Calculated properties

formula  symmetry  system  functional  remark  result  experiment
ZnTe  -  (110) surface, atoms: as cut, against: water  HSE06, as a correction to r2SCAN+rVV10  -  surface HSE06-calculated ionization energy (IE) 5.24 eV; surface HSE06 electron affinity 2.81 eV  surface ionisation energy 5.75 eV ((110) face); ZnTe (zincblende, F-43m): surface electron affinity 3.53 eV (300 K)
Cs₂MnF₈  Pnma  (001) surface  HSE06, as a correction to r2SCAN+rVV10  the crystal distorts in a learned potential  surface HSE06-calculated ionization energy (IE) 9.22 eV; HSE06 electron affinity of the most stable surface 7.04 eV  -
Cs₂GeI₄  I4/mmm  (001) surface  HSE06, as a correction to r2SCAN+rVV10  the crystal distorts in a learned potential  surface HSE06-calculated ionization energy (IE) 4.25 eV; HSE06 electron affinity of the most stable surface 3.03 eV  -